When CrIr5(1 1 0) [P4/mmm] (film thickness 5.7 Å) is calculated with r²SCAN+rVV10, the work function is 5.30 eV. When the 237Np Mössbauer spectrum of MnNpO5Sr [P-1] is calculated with r²SCAN, the mean isomer shift against NpAl2 is -58 mm/s. We ran r²SCAN on CGaSc2Zr [P4/mmm] and found that its formation energy is -0.74 eV per atom. When GaRhZr(10-10) [P-62m] (film thickness 18.7 Å) is calculated with HSE, the density of states within about 0.2 eV of the Fermi level is 0.474 states/eV per atom. When Ag3Pt [Pm-3m] is calculated with GGA-PBEsol, the lowest optical phonon at the zone centre (negative if imaginary) is 118.0 cm⁻¹. We ran r²SCAN+rVV10 on an Ag2SO4(011) (Fddd)/CuInSe2(110) (I-42d) junction and found that its work of separation is 0.804 J/m², its shortest distance across is 2.14 Å and its interface dipole is 0.0661 eV. We ran MACE-MPA-0 (machine-learned potential) on AuCs2F6Li [I4/mmm] (shear strain of +2.25% between the [110] and [001] directions) and found that its energy relative to the unstrained cell is 0.346 meV/atom and its shear stress is 0.257 GPa. When WAs2 (tungsten diarsenide) [C2/m] ((010) plane strained biaxially by +2.4%, remaining dimensions unchanged) is calculated with GGA-PBEsol, the lowest optical phonon at the zone centre (negative if imaginary) is 110.3 cm⁻¹. When Ga2In2Sn [P4/mbm] is calculated with r²SCAN, the field gradient Vzz (In) is 5.68 ×10²¹ V/m², the field gradient's asymmetry (In) is 0.40, the quadrupole coupling size (In) is 106 MHz, the highest NQR line (In) is 17.4 MHz, the field gradient Vzz (Ga) is -3.33 ×10²¹ V/m² and the field gradient's asymmetry (Ga) is 0.27. We ran PET-OMATPES (a learned potential that was trained on r²SCAN), at its own relaxed structure and not DFT's on B2 zirconium cobalt [Pm-3m] and found that its formation energy is -0.34 eV per atom. In the lab, it shows a formation enthalpy of -71.6 kJ/mol (298 K, direct synthesis calorimetry). When ordered Mo5Ge0.4Si1.6 [C2/c] (ISPIN = 1) is calculated with r²SCAN, the volume is 14.6 Å³ per atom. We ran HSE on CdSc2Zr [P4/mmm] (+0.75% biaxial strain parallel to (001)) and found that its density of states within about 0.2 eV of the Fermi level is 0.544 states/eV per atom and its mean Fermi velocity is 3.739 10⁵ m/s. When a 2D sheet of ordered In0.5Ga0.5Se [Pmma] (number of layers: 1) is calculated with rVV10, the cleavage energy is 0.31 J/m². We ran r²SCAN with spin–orbit coupling on La2PdS3 [C2/c] and found that its undoped conductivity over relaxation time (900 K) is 0.0029 ×10¹⁸ per Ω m s. When BaNi3 [R-3m] (-3% biaxial strain in the (0001) plane) is calculated with MACE-MPA-0 (machine-learned potential), the energy relative to the unstrained cell is 25.92 meV/atom and the mean in-plane stress, positive in tension is -7.194 GPa. When Hg2La [P6/mmm] is calculated with r²SCAN, the largest atomic moment is 0.12 μB, the magnetisation is 0.03 T, the size of the spin polarisation at Fermi level is 22 % and the lead of parallel spins over the best other order is 7 meV per magnetic atom.